{"compound": "Zr6BeCl12", "space_group": "R-3", "method": "HSE06", "calculated band gap [eV]": 1.66}
{"compound": "LuLiO2", "space_group": "I41/amd", "method": "HSE06", "calculated band gap [eV]": 5.89}
{"compound": "MnP-type ZrTe", "space_group": "Pnma", "method": "anisotropic Eliashberg theory in PBEsol", "superconducting temperature by anisotropic Eliashberg theory [K]": 0.0}
{"compound": "omega-phase Ti", "method": "PBEsol", "bulk modulus [GPa]": 120, "observed": "bulk modulus 107 GPa (equation of state from high pressure-temperature diffraction)"}
{"compound": "Rh2LaCaSi2", "space_group": "P4/nmm", "system": "(001) slab", "method": "r2SCAN+rVV10", "surface energy [J/m2]": 0.62}
{"compound": "α-Zr2N2S", "system": "ε_biax = +3% in the (0001) plane, all other strains zero", "method": "PBEsol", "energy relative to the unstrained cell [meV/atom]": 31.42, "mean in-plane stress, positive in tension [GPa]": 11.01}
{"compound": "antifluorite Rb2Se", "space_group": "Fm-3m", "system": "+2.4% biaxial strain in the (001) plane", "method": "r²SCAN", "remark": "doubtful", "hole mass (harmonic mean over directions) [m_e]": 2.634}
{"compound": "GdOsH6", "space_group": "R3m", "method": "r²SCAN", "formation energy [eV/atom]": -0.25}
{"compound": "PbRb", "space_group": "C2/c", "method": "r²SCAN", "net magnetic moment [μB/atom]": 0.00}
{"compound": "Ga3Hf2", "space_group": "Fdd2", "method": "PBE", "formation energy [eV/atom]": -0.49}
{"compound": "zinc-blende CdSe", "space_group": "F-43m", "system": "ε_biax = +2.4% in the (111) plane, all other strains zero", "method": "rSCAN", "hole mass (harmonic mean over directions) [m_e]": 0.235, "observed": "unstrained CdSe (P63mc): hole mass 0.6 m_e"}
{"compound": "BN", "space_group": "F-43m", "system": "-1.5% uniaxial strain along [110]", "method": "PBEsol", "lowest optical phonon at the zone centre (negative if imaginary) [cm⁻¹]": 1044, "mean lattice thermal conductivity at 300 K [W/(m K)]": 911.8, "mean lattice thermal conductivity at 300 K with a single isotope of each element [W/(m K)]": 1898, "observed": "unstrained BN (cubic, F-43m): thermal conductivity 6 W/(cm K), or 600 W/(m K) (polycrystal)"}
{"compound": "Ca7SiSb2O2", "space_group": "I4/mmm", "method": "r2SCAN+rVV10", "formation energy [eV/atom]": -1.80}
{"compound": "NbAgI2Cl6", "space_group": "P-1", "system": "NM calculation", "method": "optB86b-vdW", "calculated least direct gap [eV]": 0.78}
{"compound": "AuCuI4", "space_group": "P42/m", "method": "r2SCAN with spin-orbit coupling", "spin splitting at the valence edge in r2SCAN [meV]": 0.000, "Rashba coefficient of the valence edge in r2SCAN [eV Å]": 0.00, "spin splitting at the conduction edge in r2SCAN [meV]": 0.000, "Rashba coefficient of the conduction edge in r2SCAN [eV Å]": 0.00, "valley splitting of the valence edge in r2SCAN [meV]": 0.000}
{"compound": "ZrIr3", "space_group": "P63/mmc", "method": "r²SCAN", "volume [Å³/atom]": 15.6, "observed": "ZrIr3 (Pm-3m): volume 15.33 Å³/atom (diffraction)"}